BiInP2 in R3m
functional: PET-OMAD-S (machine-learned potential)
cell volume per atom: 22.4 A^3/atom

Zr3Sr4O10 in Fmm2, No. 42
functional: r²SCAN
cell volume per atom: 14.8 A^3/atom

NbNi3 in Pmmn
functional: MACE-MPA-0 (machine-learned potential)
cell volume per atom: 12.5 A^3/atom
experimental value: volume 12.44 Å³/atom (diffraction)

InZnMgCa in F-43m, No. 216
functional: r²SCAN
cell volume per atom: 22.7 A^3/atom

In2Sc4Y2PN in I4/mmm, No. 139
functional: HISS
cell volume per atom: 21.8 A^3/atom

GaMnNb in I4mm, No. 107
functional: PBEsol
cell volume per atom: 14.0 A^3/atom

Al2CuZr6 in P-62m, No. 189
functional: r²SCAN
cell volume per atom: 20.6 A^3/atom

ZrPd2Zn3 in P4mm
functional: r²SCAN
cell volume per atom: 15.5 A^3/atom

Nb3CuO8 in P-1, No. 2
functional: r²SCAN
cell volume per atom: 13.8 A^3/atom
experimental value: Nb3CuO8 (P21/c): volume 11.67 Å³/atom (diffraction)

Ni3W in Pm-3n, No. 223
functional: LDA
cell volume per atom: 11.4 A^3/atom

Y6O6C2N4Te in P-3m1, No. 164
functional: r²SCAN
cell volume per atom: 15.3 A^3/atom

FeCo2Ga in Fm-3m
functional: BEEF-vdW
cell volume per atom: 11.8 A^3/atom
experimental value: volume 11.80 Å³/atom (diffraction)

GaBaSb3 in Cc, No. 9
functional: r²SCAN+rVV10
cell volume per atom: 34.0 A^3/atom

Ti2AlN in P63/mmc, +2% uniaxial strain along [1-100]
functional: HISS
cell volume per atom: 12.9 A^3/atom

CrIn2LiBr6 in P21/c, No. 14
functional: r²SCAN+U+rVV10
cell volume per atom: 27.2 A^3/atom

CrTi2N in R3m, No. 160
functional: PBEsol
cell volume per atom: 12.2 A^3/atom